{"compound": "Na3CaS2O8F", "space_group": "Fmm2, #42", "method": "HSE06", "computed band gap E_g [eV]": 6.93}
{"compound": "epsilon-ZrH2", "space_group": "I4/mmm", "lab value": "volume = 9.09 Å³/atom (diffraction)", "method": "PBE", "mean atomic volume [Å^3/atom]": 9.2}